First-principles data

formula	symmetry	case	observed	method	remark	result
FrBaP	P4/nmm	-	-	r2SCAN+rVV10	-	formation energy from the elements -0.9 eV per atom
CsMn3ZnSb3	Pma2	-	-	DFT (r2SCAN)	-	magnetization M 0.0 μ_B/atom
Mn2 N1 Ni2	P4/mmm	-	-	DFT (r2SCAN)	-	site magnetic moment (max.) 3.06 μB; magnetic polarization J 0.00 T; absolute spin polarisation at the Fermi level 0.0 %; E(lowest non-FM order) − E(FM) -9 meV per magnetic atom
cubic perovskite CsCaF$_3$	Pm$\bar{3}$m	P = 2 GPa	-	DFT (PBEsol)	-	lowest zone-center optical phonon frequency (negative if imaginary) 95.70 cm^-1; Tr(κ$_L$)/3 at room temperature 2.517 W/mK; Tr(κ$_L$)/3 at room temperature with zero isotopic mass variance 2.528 W/mK
S2 V1	P$\bar{3}$m1	2D sheet, 2 monolayers	-	PBE+D3(BJ)	-	cleaving energy 0.6 J/m2
Nowotny–Juza LiZnP	-	-	volume 16.08 Å³/atom (diffraction)	vdW-DF3-opt2	-	average volume per atom 16 A^3/atom
beta-NiH	-	-	-	DFT (PBEsol)	-	density of states within about 0.4 eV of the Fermi energy 0.481 states/eV per atom; Voigt–Reuss–Hill shear modulus 78.25 GPa; VRH Young's modulus 210.5 GPa; elastic stiffness coefficient c$_{11}$ 318.3 GPa; elastic stiffness coefficient c$_{12}$ 180.0 GPa; elastic stiffness coefficient c$_{44}$ 84.99 GPa
ordered Sn$_{0.25}$Si$_{0.75}$	P3m1	-	-	GFN1-xTB (tight binding)	-	average volume per atom 24 A^3/atom
As3 Ca5	P6$_3$/mcm	-	-	r2SCAN+rVV10	-	average volume per atom 26 A^3/atom
Ag1 Al3	I4/mmm	-	-	DFT-LDA	-	average volume per atom 16 A^3/atom
Ge1 Na2 Zn1	F$\bar{4}$3m	-	-	PET-OMat-S (machine-learned potential)	-	lowest zone-center optical phonon frequency (negative if imaginary) 102.3 cm^-1
ordered AlP$_{0.5}$Sb$_{0.5}$	P3m1	-	-	DFT (PBEsol)	without LO-TO splitting	highest Γ-point phonon frequency 412 cm^-1
In3 Li2 Mg1	Pmma	wavelength: 200, thickness: 10	-	DFT (r2SCAN)	-	lowest plasma energy ħω_p over all polarisations 6.16 eV; R at 200 nm 73 %; plasmonic figure of merit −ε′/ε″ at 200 nm 2.49; CIELAB lightness 92; a* (CIE 1976 L*a*b*) -1; CIELAB yellow-blue coordinate b* 6
Ba1 Cu1 Sc1 Se3	Cmcm	-	-	r2SCAN+rVV10	-	density ρ 5.63 g cm⁻³; formation energy with respect to competing phases -57 meV atom⁻¹; cohesive energy per atom 4.86 eV per atom
Be2 Rh2 U1	P4/nmm	-	-	DFT (r2SCAN)	-	magnetization M 0.0 μ_B/atom
ordered InP$_{0.5}$As$_{0.5}$	P$\bar{4}$m2	-	-	PBE+D3	-	lowest zone-center optical phonon frequency (negative if imaginary) 54.30 cm^-1
YGaN2	P-4m2	-	-	DFT (PBEsol)	-	formation energy from the elements -0.9 eV per atom
Ag1 Pd5 Se1	P4/mmm	-	-	DFT (r2SCAN)	-	planar-surface α$_s$ 36 %; plasmonic figure of merit −ε′/ε″ at 633 nm 0.34; R at 633 nm 59 %; T$_{vis}$ (daylight, 10 nm thick film) 26 %; 633 nm reflectivity contrast between light polarizations 2 points; average interband ε$_2$ from 800 to 2500 nm 42.2
Bi1 S3 Sb1	R3m	2D sheet, 2 monolayers	-	DFT-LDA	-	cleaving energy 0.2 J/m2
Co1 F6 Fe1	P2$_1$/c	-	-	PBE+U	-	computed minimum direct band gap 1.99 eV
Ag1 Cu1 Ga1	P3m1	-	-	DFT (PBEsol)	-	density ρ 9.080 g cm⁻³; mean nearest-neighbour distance 2.598 angstrom; lattice constant a 2.818 angstrom; c lattice constant 6.411 angstrom; mean bond length between the Ga site and its 12 nearest neighbours 2.749 angstrom
SrHF	P42/mmc	-	-	hybrid DFT (HSE06)	-	computed minimum direct band gap 3.92 eV
Mg4 Ni1 S5	P$\bar{3}$m1	-	-	DFT (r2SCAN)	-	density ρ 3.10 g cm⁻³; cohesive energy per atom 4.03 eV per atom
PbBi2Se4	R-3m	-	-	r2SCAN+rVV10	-	static dielectric constant ε$_0$ 69
Cs1 Ni2 Te3	P$\bar{3}$m1	-	-	r2SCAN+rVV10 with independent particles and r2SCAN+rVV10's gap, at long wavelengths	-	zero-frequency birefringence at the independent-particle level 1.860; long-wavelength refractive index (IPA) 4.19
Bi1 Ir2 Nb1 S8	Pmn2$_1$	2D sheet, 1-layer-thick film	-	PBE+D3(BJ)	-	cleaving energy 0.4 J/m2
O3-NaScO$_2$	R$\bar{3}$m	-	-	GW (G0W0@PBEsol)	-	computed E$_g$^dir 7.011 eV
Ag9 Ni1	P$\bar{6}$m2	-	-	MACE-MPA-0 (machine-learned potential)	-	lowest zone-center optical phonon frequency (negative if imaginary) 20.68 cm^-1
Bi2Se3	-	sheet, two layers, turned 180°, Se over Bi	-	PBE+D3	-	interlayer binding energy E$_b$ of the two sheets 0.319 J/m2
ordered Ge$_{0.25}$Si$_{0.75}$	P3m1	-1.6% (0001) biaxial strain	-	GFN1-xTB (tight binding)	-	average volume per atom 22 A^3/atom
ordered GaSe$_{0.5}$S$_{0.5}$	C2/m	2D sheet, 2 monolayers	-	r2SCAN+D3(BJ)	-	cleaving energy 0.3 J/m2
antifluorite Na$_2$Te	-	start: r²SCAN	-	G0W0@r2SCAN	-	lowest direct QP gap from one-shot GW starting from r2SCAN 4.01 eV; ΔE$_g$ (direct minus fundamental, G0W0 from r²SCAN) 0.00 eV